DFT results

According to r2SCAN meta-GGA, Ti2TaAlIr4Pt8 (space group Fmm2) has a volume per atom of 15 Å^3/atom.

At the r2SCAN meta-GGA level, ZnCa2N2 (space group #139) shows a volume per atom of 16 Å^3/atom. Experiment gives it a volume of 16.26 Å³/atom (diffraction).

According to r2SCAN+U, Rb2SrPuO4 (space group P2/m) has a volume per atom of 19 Å^3/atom.

At the r2SCAN+rVV10 level, PtHf3S7Te (space group #160) shows a volume per atom of 23 Å^3/atom.

At the r2SCAN meta-GGA level, Rb4B9S9 (space group P-1) shows a volume per atom of 23 Å^3/atom. In the lab, it shows a volume of 22.12 Å³/atom (diffraction).

At the r2SCAN+rVV10 level, CdHgTe2 (space group #160) shows a volume per atom of 35 Å^3/atom.

According to PET-OMat-S (machine-learned potential), Cs3SO4H (space group #215) (uniaxial strain ε = +1% along [111]) has a volume per atom of 25 Å^3/atom.

According to DFT-LDA, Ag3IrSr4 (space group #166) has a volume per atom of 24 Å^3/atom.

According to DFT (PBEsol), Mg2GeSiP4 (space group #82) has a volume per atom of 21 Å^3/atom.

According to r2SCAN meta-GGA, Ga4Ni (space group #229) has a volume per atom of 17 Å^3/atom.

At the r2SCAN+rVV10 level, magnesium sulfide (MgS) (space group #160) shows a volume per atom of 23 Å^3/atom. In the lab, MgS (Fm-3m) shows a volume of 17.61 Å³/atom (diffraction).

At the r2SCAN meta-GGA level, Be2SnSiPAs3 (space group P1) shows a volume per atom of 20 Å^3/atom.

At the r2SCAN meta-GGA level, RhSrF5 (space group #15) shows a volume per atom of 16 Å^3/atom.

According to DFT (PBEsol), NbCuCo (space group P63/mmc) has a volume per atom of 13 Å^3/atom.

According to r2SCAN+D3(BJ), HfSnS4 (space group P2/m) has a volume per atom of 23 Å^3/atom.

At the r2SCAN+SOC level, CuW4 (space group #87) shows a volume per atom of 15 Å^3/atom.

According to r2SCAN+rVV10, C2H10CeCl3O3 (space group #2) has a volume per atom of 12 Å^3/atom. Measurements on C2H10CeCl3O3 (P-1) find a volume of 12.06 Å³/atom (150 K, diffraction).

At the DFT (PBEsol) level, Ge2Si3 (space group #74) shows a volume per atom of 21 Å^3/atom.

At the MACE-MPA-0 (machine-learned potential) level, hexagonal lanthanum oxysulfide (space group #164) shows a volume per atom of 20 Å^3/atom. In the lab, La2O2S (P-3m1) shows a volume of 19.70 Å³/atom (diffraction).

At the SevenNet-l3i5 (machine-learned potential) level, PbNi5Si (space group #123) shows a volume per atom of 13 Å^3/atom.

At the r2SCAN meta-GGA level, Ca2CuIn (space group I4/mcm) shows a volume per atom of 27 Å^3/atom.

At the r2SCAN meta-GGA level, Ta2NaKO6 (space group #225) shows a volume per atom of 13 Å^3/atom.

At the DFT (PBEsol) level, InCdPSe (space group #160) shows a volume per atom of 27 Å^3/atom.

At the r2SCAN meta-GGA level, Ag2Ba5P (space group #15) shows a volume per atom of 44 Å^3/atom.